DFT results

Task: estimate the optB88-vdW result for tungsten molybdenum selenide (W2MoSe6) (space group P-6m2) (external pressure of 1.5 GPa).
Answer: computed direct gap E_g,dir 1.340 eV

Task: estimate the PBEsol0 result for BeCd3Te3Se (space group R3m).
Answer: computed direct gap E_g,dir 2.394 eV

Task: estimate the HSE06 result for beryllium zinc sulfide (BeZn3S4) (space group I-42m).
Answer: computed direct gap E_g,dir 4.021 eV and direction-averaged hole mass m_h (harmonic mean) 0.435 m₀

Task: estimate the HSE06 result for Ga4AlBAs6 (space group P3m1) (+2% biaxial strain in (11-20), no Poisson relaxation).
Answer: computed direct gap E_g,dir 0.576 eV, elastic strain energy 9.924 meV per atom and mean in-plane stress σ_∥ (positive = tensile) 3.610 GPa

Q: What does HSE06+D3 give for InSiS3 (space group P-31m)?
A: The computed direct gap E_g,dir is 3.005 eV.

Q: What does HSEsol give for perovskite KTaO3 (+1.2% [001]/[110] shear strain)?
A: The computed direct gap E_g,dir is 4.147 eV, the elastic strain energy is 0.614 meV per atom and the tangential stress is 1.321 GPa.
Measurements on unstrained KTaO3 (Pm-3m) find a smallest direct gap of 4.15 eV (295 K, spectroscopic ellipsometry).

Q: What does HSE06 give for ZrPt2Se5Te (space group Cm)?
A: The computed direct gap E_g,dir is 1.016 eV.

Task: estimate the PBEsol result for NaH2N (space group Cm).
Answer: computed direct gap E_g,dir 2.102 eV

Q: What does AM05 give for beryllium zinc selenide (BeZn2Se3) (space group Imm2)?
A: The computed direct gap E_g,dir is 1.976 eV.

Task: estimate the DD-RSH-CAM result for LuTeF (space group P-1) (on the lattice of InTeF).
Answer: computed direct gap E_g,dir 3.503 eV

Q: What does HSE06 give for Sc4Se3STe2 (space group C2)?
A: The computed direct gap E_g,dir is 1.893 eV.

Q: What does HSE12s give for sodium rubidium potassium arsenide (NaRbKAs) (space group F-43m)?
A: The computed direct gap E_g,dir is 0.541 eV.

Task: estimate the B3LYP result for lead hafnium titanium oxide (Pb2HfTiO6) (space group R3) (keeping the Pb2HfZrO6 lattice).
Answer: computed direct gap E_g,dir 4.146 eV

Q: What does HISS+SOC give for strontium magnesium oxide (SrMg3O4) (space group Pm-3m)?
A: The computed direct gap E_g,dir is 4.838 eV.

Q: What does HSE06 give for the (010) surface plane of cadmium zinc telluride (Cd4ZnTe5) (space group Cm) (t_film = 9.0 Å)?
A: The computed direct gap E_g,dir is 2.261 eV.
Experimentally, bulk Cd4ZnTe5 (alloy, F-43m) has a band gap of 1.57 eV (300 K, optical transmission cut-on).

Task: estimate the r2SCAN result for SnGe2Si5 (space group R3m).
Answer: computed direct gap E_g,dir 0.590 eV

Task: estimate the PBEsol result for KSr2O6I (space group R-3) (+1.5% biaxial strain in the (11-20) plane, other dimensions held).
Answer: computed direct gap E_g,dir 2.988 eV

Q: What does B1WC give for In4AlAs4Sb (space group R3m)?
A: The computed direct gap E_g,dir is 0.393 eV.

Q: What does M06-SX give for indium gallium arsenide (InGaAs2) (space group P3m1)?
A: The computed direct gap E_g,dir is 0.514 eV.
Experimentally, Ga0.5In0.5As (alloy, F-43m) has a band gap of 0.75 eV.

Q: What does r2SCAN+D3(BJ) give for hafnium selenide (HfSe2) (space group R-3m) (external pressure of 4 GPa)?
A: The computed direct gap E_g,dir is 1.578 eV.
As measured, HfSe2 (1T, P-3m1) at ambient pressure has a smallest direct gap of 2.02 eV (reflectivity).

Task: estimate the r2SCANh result for chalcopyrite AgInSe2 (space group I-42d) (+1.5% biaxial strain in the (110) plane, other dimensions held).
Answer: computed direct gap E_g,dir 0.958 eV, elastic strain energy 4.346 meV per atom and mean in-plane stress σ_∥ (positive = tensile) 1.609 GPa
As measured, unstrained AgInSe2 (chalcopyrite, I-42d) has a band gap of 1.2 eV (298 K).

Task: estimate the r2SCAN result for Be2BO3H (space group R-3c) (+3% biaxial strain in (0001), no Poisson relaxation).
Answer: computed direct gap E_g,dir 6.555 eV

Q: What does PBE0-1/3 give for sodium molybdenum oxide (Na2Mo2O7) (space group P-1)?
A: The computed direct gap E_g,dir is 6.449 eV, the Voigt–Reuss–Hill shear modulus is 12.72 GPa, the Young's modulus E in the Hill approximation is 34.79 GPa, the Poisson's ratio (Hill) is 0.367, the aggregate compressional wave velocity V_P is 4.048 km/s and the speed of sound (shear waves, polycrystal) is 1.855 km/s.

Task: estimate the LAK result for Ga4Al3N2As5 (space group Imm2).
Answer: computed direct gap E_g,dir 0.485 eV

Q: What does HSE06 give for sodium aluminum oxide (NaAlO2) (space group I-42d) (keeping the NaGaO2 lattice)?
A: The computed direct gap E_g,dir is 5.527 eV.

Q: What does GFN1-xTB (tight binding) give for zinc blende SiGe (space group F-43m) (uniaxially strained by +2.4% along [001])?
A: The computed direct gap E_g,dir is 1.804 eV.

Q: What does sX-LDA give for C23H11F5O2S2 (space group P-1) (external pressure of 0.5 GPa)?
A: The computed direct gap E_g,dir is 1.781 eV.

Task: estimate the r2SCAN result for LiCuAl2S4 (space group I-4) (on the lattice of LiCuAl2Se4).
Answer: computed direct gap E_g,dir 2.098 eV

Q: What does B3LYP give for Ga3PAs2 (space group Cmc21) (on the lattice of Al3PAs2)?
A: The computed direct gap E_g,dir is 2.026 eV.

Task: estimate the HISS+SOC result for indium gallium aluminum phosphide (In6GaAlP8) (space group R3m).
Answer: computed direct gap E_g,dir 1.747 eV

Q: What does HSE06 give for silver magnesium gallium selenide (AgMg2GaSe4) (space group I-42m)?
A: The computed direct gap E_g,dir is 2.488 eV.

Task: estimate the PBEsol+U result for lithium gold iodide (Li3AuI4) (space group Amm2) (keeping the Li3AgI4 lattice).
Answer: computed direct gap E_g,dir 1.527 eV